Simulation summary

We ran r2SCAN on Hf4GeC2Bi [P-6m2] and found that its calculated band-gap energy is 0.00 eV. We ran r2SCAN on Zn4SeS3 [P-43m] and found that its calculated band-gap energy is 2.40 eV. When Hf3Zr3Rh4Cu2 [I4/mmm] is calculated with LDA, the calculated band-gap energy is 0.00 eV. We ran HSE06 on TlMgPuO6 [P42nm] and found that its calculated band-gap energy is 2.32 eV. We ran PBEsol on WGeAs [C2/m] and found that its calculated band-gap energy is 0.00 eV. When VNbRh6 [P4/mmm] is calculated with HSE06, the calculated band-gap energy is 0.00 eV. We ran LDA on BaBe2Sb2 [I4/mmm] and found that its calculated band-gap energy is 0.00 eV. When CaPb2Br6 [C2/m, No. 12] is calculated with r2SCAN50, the calculated band-gap energy is 6.49 eV. We ran r2SCAN on CaSc2O [R-3m, No. 166] (spin-paired calculation) and found that its calculated band-gap energy is 0.00 eV. When W3Se2S4 [P3m1, No. 156] is calculated with r2SCAN+rVV10, the calculated band-gap energy is 1.05 eV. When Sn2GeC5 [Imm2, No. 44] is calculated with HSE06, the calculated band-gap energy is 0.00 eV. We ran HSE06 on BaSbO3 [C2/m, No. 12] and found that its calculated band-gap energy is 1.51 eV. In the lab, BaSbO3 (breathing-distorted cubic perovskite, Fm-3m) shows a smallest direct gap of 2.54 eV (powder, 300 K, diffuse reflectance spectroscopy). When Li2SiS3 [Imm2, No. 44] is calculated with HSE06, the calculated band-gap energy is 2.60 eV. When Nd6O7Se2 [P-3m1, No. 164] is calculated with HSE06 (remark: 4f levels left out), the calculated band-gap energy is 3.17 eV. We ran HISS+SOC on Ge2MgSe2Te [Immm] and found that its calculated band-gap energy is 0.63 eV. We ran HSE06 on CsCl-type UAs and found that its calculated band-gap energy is 0.00 eV. As measured, UAs (Fm-3m) has a band gap of 0 eV (a metal, no gap). When La4SbP2Se [P2/m, No. 10] is calculated with AM05, the calculated band-gap energy is 0.00 eV. We ran r2SCAN on MgGaSb [Pnma] and found that its calculated band-gap energy is 0.00 eV. When rock-salt NaBr [Fm-3m] (on the r2SCAN+rVV10 structure) is calculated with B3LYP, the calculated band-gap energy is 5.84 eV. Experiment gives it a band gap of 7.5 eV (rock-salt, approximate). When NaPuCO5 [P63/mmc] (+1.2% biaxial strain in the (11-20) plane) is calculated with PBE0, the calculated band-gap energy is 5.21 eV. When rutile TiO2 is calculated with GW (G0W0 from HSE06), the calculated band-gap energy is 3.62 eV. As measured, TiO2 (P42/mnm) has a band gap of 3.0 eV (rutile, direct). We ran LC-ωPBE on zinc-blende AlP [F-43m, No. 216] (+2.4% uniaxial deformation along [111]) and found that its calculated band-gap energy is 6.67 eV. When unstrained AlP (cubic, F-43m) is measured, the band gap is 2.42 eV. We ran r2SCAN+rVV10 on Cs2NiVS4 [C2/c, No. 15] and found that its calculated band-gap energy is 0.56 eV. When 1T-HfS2 [P-3m1] (+2.4% shear strain between [1-100] and [11-20]) is calculated with DD-RSH-CAM, the calculated band-gap energy is 1.81 eV. Experimentally, unstrained HfS2 (P-3m1) has a band gap of 1.9 eV.